First-principles data

Zr₄Ag (space group I4/mmm) by r2SCAN -> E_hull 30 meV/atom, atomisation energy per atom 5.15 eV/atom, DOS at EF 0.79 per eV per atom, bare electronic specific heat coefficient γ 9.35 mJ/(mol K²), ρ 7.15 g/cc
frohbergite (FeTe₂) by PET-OMAD-S (machine-learned potential) -> wavenumber of the lowest-lying optical phonon at the Brillouin zone centre (negative if imaginary) 102.6 1/cm, linear CTE α_avg (300 K) 9.664 ×10⁻⁶ K⁻¹, macroscopic Grüneisen parameter at room temperature 1.577, heat capacity at constant pressure (300 K) 71.25 J/(mol K), 298.15 K entropy 97.47 J/(mol K) [measured: heat capacity = 73.65 J/(mol K) (298.15 K, calorimetry), standard entropy = 23.95 cal/(mol K) (298 K)]
LiGaW₂O₈ (space group P2/c) by r2SCAN -> vibrational contribution to the entropy at 50 K 12 J/(mol K), vibrational contribution to the entropy at 100 K 48 J/(mol K), vibrational contribution to the entropy at 200 K 136 J/(mol K), vibrational contribution to the entropy at 298 K 214 J/(mol K), vibrational contribution to the entropy at 600 K 386 J/(mol K), vibrational contribution to the entropy at 1000 K 530 J/(mol K)
BaSi (space group Cmcm) by r2SCAN -> E_hull 0.0 meV/atom, atomisation energy per atom 3.88 eV/atom, DOS at EF 0.24 per eV per atom, bare electronic specific heat coefficient γ 1.12 mJ/(mol K²), ρ 4.34 g/cc [measured: density = 4.433 g/cm³ (X-ray)]
ThMn12-type YCo₁₂ by r2SCAN -> E_hull 14 meV/atom, atomisation energy per atom 4.72 eV/atom, DOS at EF 0.79 per eV per atom, bare electronic specific heat coefficient γ 24.1 mJ/(mol K²), ρ 8.42 g/cc
marcasite FeS₂ (space group Pnnm), P = 2 GPa by PBEsol -> wavenumber of the lowest-lying optical phonon at the Brillouin zone centre (negative if imaginary) 211.0 1/cm, linear CTE α_avg (300 K) 6.722 ×10⁻⁶ K⁻¹, macroscopic Grüneisen parameter at room temperature 1.432, heat capacity at constant pressure (300 K) 60.42 J/(mol K), 298.15 K entropy 49.62 J/(mol K) [measured: FeS2 (Pa-3) at ambient pressure: Grüneisen parameter = 1.47 (298 K, from measured expansion, compressibility, heat capacity); FeS2 (marcasite, Pnnm) at ambient pressure: heat capacity = 62 J/(mol K), standard entropy = 53.9 J/(mol K) (298.15 K); FeS2 (pyrite, Pa-3) at ambient pressure: linear thermal expansion coefficient = 9.08 10⁻⁶/K (313 K)]
KBaFeO₃ (space group Cmce) by r²SCAN+U -> constant-volume heat capacity at 50 K 37.8 J/(mol K), constant-volume heat capacity at 100 K 76.8 J/(mol K), constant-volume heat capacity at 200 K 112.2 J/(mol K), constant-volume heat capacity at 298 K 127.8 J/(mol K), constant-volume heat capacity at 600 K 142.8 J/(mol K), constant-volume heat capacity at 1000 K 147.0 J/(mol K)
PdSnTe2 (space group R-3m) by PBEsol+DMFT -> coefficient of the T-linear term in the electronic heat capacity 5.164 mJ/(mol K²)
La₅YAg₆ (space group Cmmm) by r2SCAN -> E_hull 12 meV/atom, atomisation energy per atom 3.68 eV/atom, DOS at EF 0.77 per eV per atom, bare electronic specific heat coefficient γ 21.7 mJ/(mol K²), ρ 7.30 g/cc
Lu₄Os₇Ge₆ (space group Im3̄m) by r2SCAN -> E_hull 16 meV/atom, atomisation energy per atom 6.19 eV/atom, DOS at EF 0.83 per eV per atom, bare electronic specific heat coefficient γ 33.5 mJ/(mol K²), ρ 14.58 g/cc, heat of formation with spin-orbit effects included -0.471 eV/atom
SrRuO₃ (space group P6₃mc), P = 20 GPa by PBEsol+DMFT -> coefficient of the T-linear term in the electronic heat capacity 18.985 mJ/(mol K²) [measured: SrRuO3 (Pnma) at ambient pressure: Sommerfeld coefficient = 33 mJ/(mol K²)]
BaNi₆B₄ (space group P3̄m1) by r2SCAN -> E_hull 59 meV/atom, atomisation energy per atom 5.25 eV/atom, DOS at EF 0.51 per eV per atom, bare electronic specific heat coefficient γ 13.3 mJ/(mol K²), ρ 6.53 g/cc
Li3Pa3USe8 (space group R-3m) by r2SCAN -> E_hull 50 meV/atom, atomisation energy per atom 4.84 eV/atom, DOS at EF 0.37 per eV per atom, bare electronic specific heat coefficient γ 13.2 mJ/(mol K²), ρ 6.86 g/cc, heat of formation with spin-orbit effects included -1.521 eV/atom
Mn₂Ga₃ (space group P3̄m1), (0001) plane strained biaxially by -2.4% by PBEsol+DMFT -> coefficient of the T-linear term in the electronic heat capacity 91.50 mJ/(mol K²)
Li₃Sc₂PaS₆ (space group C2/m) by r2SCAN -> E_hull 41 meV/atom, atomisation energy per atom 4.97 eV/atom, DOS at EF 0.36 per eV per atom, bare electronic specific heat coefficient γ 10.2 mJ/(mol K²), ρ 3.91 g/cc, heat of formation with spin-orbit effects included -1.893 eV/atom
CdS (space group P4₂/mnm) by r²SCAN+rVV10 -> constant-volume heat capacity at 50 K 18.0 J/(mol K), constant-volume heat capacity at 100 K 30.6 J/(mol K), constant-volume heat capacity at 200 K 42.6 J/(mol K), constant-volume heat capacity at 298 K 46.2 J/(mol K), constant-volume heat capacity at 600 K 49.0 J/(mol K), constant-volume heat capacity at 1000 K 49.6 J/(mol K) [measured: CdS (P63mc): heat capacity = 47.38 J/(mol K)]
CdAs₂ (space group I4₁22) by PBEsol -> linear CTE α_avg (300 K) 7.624 ×10⁻⁶ K⁻¹, macroscopic Grüneisen parameter at room temperature 0.625, heat capacity at constant pressure (300 K) 71.70 J/(mol K), 298.15 K entropy 119.37 J/(mol K)
TaRuCoAl9 (space group R3) by PBEsol+DMFT -> coefficient of the T-linear term in the electronic heat capacity 53.18 mJ/(mol K²)
YPd₇Cu₅ (space group Imm2) by r2SCAN -> E_hull 14 meV/atom, atomisation energy per atom 4.36 eV/atom, DOS at EF 0.27 per eV per atom, bare electronic specific heat coefficient γ 8.3 mJ/(mol K²), ρ 10.1 g/cc
HfRhAs, thin film exposing the (101̄0) face, ~11 Å thick, indexed on the ordered crystal's axes by PBEsol+DMFT -> coefficient of the T-linear term in the electronic heat capacity 5.643 mJ/(mol K²)
SbSiTe₃ (space group R3̄) by r²SCAN+rVV10 -> constant-volume heat capacity at 50 K 62.0 J/(mol K), constant-volume heat capacity at 100 K 92.0 J/(mol K), constant-volume heat capacity at 200 K 111.5 J/(mol K), constant-volume heat capacity at 298 K 118.0 J/(mol K), constant-volume heat capacity at 600 K 123.0 J/(mol K), constant-volume heat capacity at 1000 K 124.0 J/(mol K)
Ag₂NiO₂ (space group R3̄m) by r²SCAN+U -> E_hull 32 meV/atom, DOS at EF 0.29 per eV per atom, bare electronic specific heat coefficient γ 3.40 mJ/(mol K²), ρ 8.55 g/cc [measured: Ag2NiO2 (C2/m): Sommerfeld coefficient = 18.8 mJ/(mol K²) (below 11 K, by heat-relaxation calorimetry, on a powder)]
Au6ZnSn2 (space group Cmmm) by r2SCAN -> E_hull 97 meV/atom, atomisation energy per atom 3.20 eV/atom, DOS at EF 0.36 per eV per atom, bare electronic specific heat coefficient γ 7.74 mJ/(mol K²), ρ 13.68 g/cc, heat of formation with spin-orbit effects included -0.022 eV/atom
SnV₃S₆ (space group P6₃22) by r2SCAN -> E_hull 77 meV/atom, atomisation energy per atom 4.48 eV/atom, DOS at EF 0.38 per eV per atom, bare electronic specific heat coefficient γ 9.0 mJ/(mol K²), ρ 3.95 g/cc, heat of formation with spin-orbit effects included -0.980 eV/atom
amorphous In₀.₇₉Zn₀.₂₁O₁.₃₉₅ by r²SCAN+rVV10 (remark: a learned potential made the glass) -> phonon entropy at room temperature 2.72 k_B per atom, zero-point vibrational energy 59.0 meV/atom
CuRuO₄ (space group I4₁/a) by r²SCAN+U+rVV10 -> E_hull 153 meV/atom, DOS at EF 0.33 per eV per atom, bare electronic specific heat coefficient γ 4.74 mJ/(mol K²), ρ 5.56 g/cc
La₂PdZnAs₂O₂ (space group P4̄m2), under uniaxial strain of +1.6% in the [100] direction, other dimensions fixed by PBEsol+DMFT -> coefficient of the T-linear term in the electronic heat capacity 9.992 mJ/(mol K²)
W₂Mo₂Co (space group Cm) by PBEsol+DMFT -> coefficient of the T-linear term in the electronic heat capacity 28.765 mJ/(mol K²)
Sc2RhO5 (space group Pmn21) by PET-OMat, harmonic, at constant volume, on a structure that the potential relaxed and DFT didn't -> harmonic heat capacity at 298 K by a learned potential 150.4 J/(mol K)
La3Rh3Si2 (space group Pnma) by r2SCAN -> E_hull 3 meV/atom, atomisation energy per atom 5.67 eV/atom, DOS at EF 0.56 per eV per atom, bare electronic specific heat coefficient γ 10.64 mJ/(mol K²), ρ 7.46 g/cc
Sc₆Rh₂O (space group P2₁/c) by r2SCAN -> E_hull 33 meV/atom, atomisation energy per atom 5.39 eV/atom, DOS at EF 0.72 per eV per atom, bare electronic specific heat coefficient γ 15.21 mJ/(mol K²), ρ 4.95 g/cc
WFe3Ni12 (space group P4/mmm) by r2SCAN -> E_hull 33 meV/atom, atomisation energy per atom 4.94 eV/atom, DOS at EF 0.56 per eV per atom, bare electronic specific heat coefficient γ 21.0 mJ/(mol K²), ρ 9.91 g/cc, heat of formation with spin-orbit effects included -0.080 eV/atom